Li₂HgGeSe₄ in I4̄2m; HSE06 hybrid DFT; average volume per atom 24.6 Å³ per atom
V3BeN in Cmcm; r2SCAN meta-GGA; average volume per atom 10.4 Å³ per atom
lithium radium silicide Li₂RaSi₂ in I4/mmm; r2SCAN meta-GGA; average volume per atom 23.4 Å³ per atom
sillimanite (Al2SiO5) in Pnma; MACE-MPA-0+D3(BJ) (machine-learned potential); average volume per atom 10.5 Å³ per atom [measured: volume = 10.35 Å³/atom (diffraction)]
Hf₄C₂NCl₂ in P3̄m1; r2SCAN+rVV10; average volume per atom 15.0 Å³ per atom
Ce₃Ni₂Si₂N₃ in I4/mmm; r2SCAN meta-GGA; average volume per atom 14.9 Å³ per atom
B3 aluminium arsenide, +0.75% uniaxial strain along [111]; GFN1-xTB (tight binding); average volume per atom 21.8 Å³ per atom [measured: unstrained AlAs (F-43m): volume = 22.67 Å³/atom (diffraction)]
BaZrSiO5 in C2/c; r2SCAN meta-GGA; average volume per atom 14.4 Å³ per atom
manganese zirconium selenide Mn₂ZrSe₄ in Cmmm; r2SCAN+rVV10; average volume per atom 22.4 Å³ per atom
Sc₃BTl in Pm3̄m; PET-OMAD-S (machine-learned potential); average volume per atom 19.8 Å³ per atom [measured: volume = 18.47 Å³/atom (diffraction)]
lutetium tin telluride Lu₂SnTe₄ in C2/m; r2SCAN+rVV10; average volume per atom 33.7 Å³ per atom
Ti₂InC MAX phase; r2SCAN meta-GGA; average volume per atom 15.1 Å³ per atom
Al₃BN₄ in P6₃mc; PET-OMat-S (machine-learned potential); average volume per atom 9.4 Å³ per atom
Hf₂Nb₂BC₃ in P4/mmm; r2SCAN meta-GGA; average volume per atom 12.1 Å³ per atom
cubic mercury difluoride; optB86b-vdW; average volume per atom 14.5 Å³ per atom [measured: volume = 14.17 Å³/atom (diffraction)]
antifluorite dilithium telluride; PET-MAD-S 1.6 (machine-learned potential); average volume per atom 22.8 Å³ per atom [measured: volume = 22.93 Å³/atom (diffraction)]
Mn4NI5 in I-4; r2SCAN+U+rVV10; average volume per atom 32.2 Å³ per atom
protactinium platinum phosphide PaPtP in P6₃/mmc; GGA-PBEsol; average volume per atom 18.5 Å³ per atom
tetragonal BaNi₂As₂; GGA-PBE; average volume per atom 20.4 Å³ per atom
PbSn4SiO4(PO4)2 in Cc; r2SCAN+rVV10; average volume per atom 16.1 Å³ per atom
tantalum nickel selenide Ta₄NiSe in P4/nmm, no spin; r2SCAN+rVV10; average volume per atom 17.2 Å³ per atom
intermetallic K₂Au₃Tl in Pmma; DFT-LDA; average volume per atom 26.1 Å³ per atom
rubidium gold bromide RbAuBr₃ in C2/m; r2SCAN+rVV10; average volume per atom 32.4 Å³ per atom [measured: volume = 33.93 Å³/atom (diffraction)]
ordered CsSr₀.₅Ca₀.₅Bi in Pccm; GGA-PBE; average volume per atom 48.9 Å³ per atom
TaVNb₂C₂N₂ in Pm, 2 + 2 superlattice; MACE-MPA-0 (machine-learned potential); average volume per atom 10.8 Å³ per atom
iron molybdenum oxide Fe₂MoO₆ in P4₂/mnm; r2SCAN+U; average volume per atom 10.7 Å³ per atom
spinel lithium orthomolybdate; GGA-PBEsol; average volume per atom 10.6 Å³ per atom [measured: Li2MoO4 (R-3): volume = 13.49 Å³/atom (150 K, diffraction)]
ThSe2 in Amm2; rev-vdW-DF2; average volume per atom 25.4 Å³ per atom [measured: ThSe2 (Pnma): volume = 25.41 Å³/atom (diffraction)]
zinc palladium oxide ZnPdO₃ in R3̄; vdW-DF-cx; average volume per atom 10.6 Å³ per atom
strontium gold silicide SrAu₂Si₂ in I4/mmm; DFT-LDA; average volume per atom 18.9 Å³ per atom [measured: volume = 19.36 Å³/atom (diffraction)]
bismuth orthoarsenate in P4/nbm; r2SCAN meta-GGA; average volume per atom 12.6 Å³ per atom [measured: BiAsO4 (P21/c): volume = 13.35 Å³/atom (diffraction)]
hexagonal cadmium(II) telluride; GGA-PBE; average volume per atom 36.3 Å³ per atom [measured: CdTe (F-43m): volume = 34.01 Å³/atom (diffraction)]